{"formula": "NbMoCN", "sg": "P3m1", "xc": "r²SCAN", "E_form [eV/atom]": -0.69}
{"formula": "ordered Zr₀.₅Ti₀.₅O₂", "sg": "Pca2₁, No. 29", "xc": "r²SCAN", "E_form [eV/atom]": -3.53, "experimental value": "ZrTiO4 (alloy, Pbcn): formation enthalpy = -2024 kJ/mol (298 K, oxide-melt solution calorimetry)"}